Computed values

At the r2SCAN level, MgNiPt2 [P4/mmm] shows a density of states at the Fermi energy including spin-orbit interaction of 0.54 per eV per atom and a cohesive energy including spin-orbit coupling of 4.59 eV atom⁻¹.

According to HSE06, Mn2C [No. 140] (on the lattice of Mn2B) (remark: doubtful; without LO-TO splitting) has a top zone-centre optical mode of 572 1/cm.

According to PBEsol, ScTaW2C4 [No. 186] has a V/N of 10.7 Å^3/atom.

According to r²SCAN+U, LaCu3Cr4O12 [Im-3] has a Vzz(La) of 0.00 ×10²¹ V/m², a Vzz(Cu) of -12.0 ×10²¹ V/m², an EFG asymmetry parameter η at the Cu site of 0.18, an absolute value of the nuclear quadrupole coupling constant of copper of 63.7 MHz, a max. NQR freq. (Cu) of 32.0 MHz and a Vzz(Cr) of -0.96 ×10²¹ V/m².

According to r²SCAN shifted to the HSE06 gap with spin–orbit coupling, BiICl4 [No. 15] has a RI at 589 nm (38° from the c axis) of 2.15, a RI at 589 nm (along b) of 2.16 and a n(589 nm) at 41° from the a axis of 2.61.

At the r2SCAN level, Zn2SiSe4 [I-42m] (at 600 K) shows a median phonon MFP for thermal transport of 43 nm, a median vg (heat carriers) of 2.2 km s⁻¹ and a median phonon scattering time for heat-carrying modes of 18 ps.

According to r²SCAN+rVV10, La2AtBr5 [No. 6] has a Bader volume averaged over La sites of 21.2 Å³, a Bader volume averaged over At sites of 45.8 Å³ and a Bader volume averaged over Br sites of 33.4 Å³.

At the HSE06 level, LiF3 [No. 166] (remark: doubtful: two programs disagree under PBEsol) shows a cell length a of 4.732 Å and a mean bond length between the Li site and its 14 nearest neighbours of 2.728 Å.

At the PBEsol level, wurtzite BeO [P63mc] shows an elastic constant C44 of 136.9 GPa, a Poisson's ratio from the Hill-averaged bulk and shear moduli of 0.213, a longitudinal acoustic velocity (polycrystalline average) of 11.84 km s⁻¹, a shear sound speed (polycrystalline) of 7.149 km s⁻¹ and a Debye temperature derived from elastic moduli of 1237 K. When BeO (P63mc) is measured, the C44 is 147.7 GPa (single crystal, 300 K), the Poisson's ratio is 0.26 (hexagonal, ceramic, 99.5% pure), the longitudinal speed of sound is 12.391 km/s (wurtzite, 298 K, Hill average of single-crystal elastic constants, ultrasonic pulse), the transverse speed of sound is 7.11 km/s (isotropic average) and the Debye temperature is 1173 K.

At the r²SCAN+U shifted to the HSE06 gap level, YCrGeO5 [No. 55] shows a n(0) of 1.98, an electronic dielectric constant of 3.92, an index of refraction n for 589 nm light of 2.01, a birefringence Δn at long wavelengths of 0.059, a birefringence Δn at 589 nm of 0.065 and an Abbe number of 42.

According to r2SCAN, Rb2IrTe3O12 [No. 12] has a hull distance of 0.0 meV per atom, a cohesive energy Ec of 4.02 eV atom⁻¹, a ρ of 6.00 g/cm3 and an E_form (SOC) of -1.259 eV atom⁻¹.

According to HSE06, YScIn2N4 [P2/m] (+2.4% biaxial strain in the (001) plane, other dimensions held) has a calculated smallest direct gap of 2.708 eV.